Calculated properties

Crystal & Space group & System & Method & Remark & Result & experiment \\
\hline
BiIn2Se4 & P4/nnc & Br on Se's site & DD-RSH-CAM & - & (1+/1-) thermodynamic transition level above the valence band edge 2.01 eV; (1+/1-) thermodynamic transition level below the conduction band edge 0.50 eV & - \\
Y$_2$Fe$_{17}$N$_3$ & #194 & - & r2SCAN & - & density of states at the Fermi energy 0.41 per eV per atom & - \\
La$_4$Ti$_3$O$_{12}$ & #148 & - & HSE06 & - & average volume per atom 12.2 A^3/atom & volume 12.33 Å³/atom (diffraction) \\
CuFeTeO6 & P42nm & - & r2SCAN+U & - & m$_e$* 0.69 m0 & - \\
BaIr$_2$ & #191 & - & r2SCAN & - & E$_{form}$ -0.16 eV/atom & - \\
Li$_4$PuO$_5$ & #87 & - & r2SCAN & - & ab-plane hole mass 26 m0; hole effective mass along [001] 39 m0 & - \\
melt-quenched amorphous IGTO (Sn:Ga:In = 79:13:8) & - & - & r2SCAN+rVV10 & a learned potential made the glass & phonon heat capacity C$_v$(500 K) in the harmonic approximation 0.452 J g⁻¹ K⁻¹; phonon heat capacity C$_v$(600 K) in the harmonic approximation 0.467 J g⁻¹ K⁻¹ & - \\
BaCdP$_2$O$_7$ & #2 & temperature: 300 K & r2SCAN & - & κ$_L$ 1.2 W/mK; lattice thermal conductivity without isotope scattering 1.2 W/mK; lattice thermal conductivity at a grain size of 100 nm 1.0 W/mK; lattice contribution to the thermal diffusivity 0.56 mm²/s; isochoric heat capacity Cv 2.08 MJ/(m³ K); heat-capacity-weighted phonon–phonon linewidth in per cent of frequency 4.7 & - \\
CsBH$_2$F$_2$ & #1 & - & rSCAN & doubtful: it includes the strain energy of another functional's geometry & E$_{form}$ -1.79 eV/atom & - \\
ordered Sn$_{0.25}$Si$_{0.75}$Te$_2$ & #5 & - & HSE06 & - & calculated lowest direct bandgap 1.808 eV & - \\
ZnSe & - & Zr migration by the interstitial mechanism, zinc-blende, charge +2, unpaired electrons: 2 & RPA+ on HSE06's orbitals & The search reached its limit of time before it had tried every likely hop, so a lower path is likelier than usual; If the spin changes on the way, to 0 unpaired electrons, the barrier in r2SCAN could be as low as 0.74 eV; If the spin changes on the way, to 0 unpaired electrons, the barrier in HSE06 could be as low as 0.90 eV; this method missed its lab check & three-dimensional diffusion barrier 1.44 eV & - \\
LaV2Ge2 & I4/mmm & - & r2SCAN & - & plasma energy 2.40 eV; root-mean-square Fermi velocity 2.56 ×10⁵ m/s; product of resistivity and mean free path 24.1 ×10⁻¹⁶ Ω m²; minimum plasma energy ħω_p 1.03 eV; ω$_p$,max 2.84 eV; ρλ along the most favorable axis 17.7 ×10⁻¹⁶ Ω m² & - \\